Computed values

Within r²SCAN+rVV10, GaSnTaS₅ in P1̄, No. 2 is found to have a volume of 22.4 Å³ per atom. Within r²SCAN, wolframite-type InVO4 in P2/c is found to have a volume of 11.0 Å³ per atom. Experimentally, InVO4 (Cmcm) has a volume of 13.53 Å³/atom (diffraction). Within r²SCAN, Na₂MnIr₂S₆ in C2/m, No. 12 is found to have a volume of 19.2 Å³ per atom. YScZn₂ in P4/mmm, No. 123 was studied in GGA-PBEsol, where its volume equals 19.9 Å³ per atom. Within r²SCAN+D4, marcasite-type RuSb2 in Pnnm is found to have a volume of 21.3 Å³ per atom. When it is measured, the volume is 21.05 Å³/atom (diffraction). Na₂Ni₃O₅ in P1̄, No. 2 was studied in r²SCAN+U, where its volume equals 9.6 Å³ per atom. Sr₂Pd₄SnSb₃ in P4̄m2, No. 115 was studied in r²SCAN, where its volume equals 23.3 Å³ per atom. Within r²SCAN+rVV10, InTe in P4/m is found to have a volume of 36.4 Å³ per atom. As measured, InTe (Fm-3m) has a volume of 29.22 Å³/atom (diffraction).